Simulation summary

- vacancy-ordered double perovskite Cs2SnCl6 (Fm-3m), -1% (001) biaxial strain: AM05 calculated smallest direct gap 2.429 eV [experiment: unstrained Cs2SnCl6 (cubic vacancy-ordered double perovskite, Fm-3m): optical gap 3.97 eV (powder, UV-visible reflectance/absorption)]
- trigonal InAlN2 (P3m1): PBE0 calculated smallest direct gap 2.788 eV [experiment: Al0.5In0.5N (alloy, wurtzite, P63mc): optical gap 2.56 eV (film, sputtered on sapphire, degenerate n-type 10^20-10^21 cm-3, Burstein-Moss shifted)]
- MgAgAs-type LuAuSn: LDA (remark: doubtful: the gap is so narrow that the bands may be crossed or inverted) calculated smallest direct gap 1.077 eV
- AlB3N4 (Imm2), at 0.5 GPa: PBE0@PBE calculated smallest direct gap 4.884 eV
- c-BAs: HSE06 calculated smallest direct gap 4.139 eV [experiment: smallest direct gap 4.12 eV (298 K, ellipsometry)]
- orthorhombic HfSiO4 (Cmmm), (010) slab, 9.7 Å thick: HSE06@PBE calculated smallest direct gap 3.145 eV
- tetragonal GeSi3 (P-4m2), +3.6% (110) biaxial strain: PBE (remark: doubtful: the gap is so narrow that the bands may be crossed or inverted) calculated smallest direct gap 0.627 eV
- trigonal Ge2SbAsTe5 (P3m1): LDA calculated smallest direct gap 0.296 eV
- tetragonal ZnPbO2 (P4mm), uniaxial strain ε = +2% along [100]: HSE06@PBE calculated smallest direct gap 3.045 eV
- rocksalt KF, at 10 GPa: HSE06 calculated smallest direct gap 9.560 eV [experiment: KF (rock salt, Fm-3m) at ambient pressure: band gap 10.8 eV (mostly low-temperature values)]
- PbBrI (P3m1), +1.6% biaxial strain in the (0001) plane, other dimensions held: rev-vdW-DF2 calculated smallest direct gap 2.311 eV
- rocksalt CaSe (Fm-3m): PBEsol calculated smallest direct gap 2.844 eV [experiment: smallest direct gap 4.9 eV (NaCl type, single crystal, 2 K, direct gap at X point)]
- trigonal BeCdSSe (P3m1): optB86b-vdW calculated smallest direct gap 0.939 eV
- B1 LiCl, +3.6% (001) biaxial strain: GW (G0W0@LDA) calculated smallest direct gap 8.851 eV [experiment: unstrained LiCl (rock salt, Fm-3m): band gap 9.4 eV (mostly low-temperature values)]
- tetragonal AlBN2 (P-4m2): PBE calculated smallest direct gap 3.052 eV
- trigonal ZrSe2 (P-3m1): HSE06 (remark: doubtful: the step to a band edge, which was taken from another method's bands, may not hold here) calculated smallest direct gap 1.684 eV [experiment: smallest direct gap 1.61 eV]